DFT results

hexagonal lithium phosphide, ε$_{biax}$ = -1% in the (0001) plane / PET-OMat-S (machine-learned potential) / cell volume per atom: 14.3 Å3/atom; vs experimental value: unstrained Li3P (P63/mmc): volume 14.63 Å³/atom (167 K, diffraction)
trigonal Ni$_{3}$Co$_{3}$PdFe$_{2}$ (P31m, #157) / LAK (remark: doubtful: it includes the strain energy of another functional's geometry) / E$_{form}$: 0.09 eV per atom
hexagonal Cu$_{2}$TaZr (P$\bar{6}$m2, #187) / PBEsol / lowest zone-center optical phonon frequency (negative if imaginary): 58.92 cm⁻¹
cubic calcium fluoride (Fm$\bar{3}$m, #225) / PBEsol / cell volume per atom: 13.3 Å3/atom; vs experimental value: volume 13.58 Å³/atom (diffraction)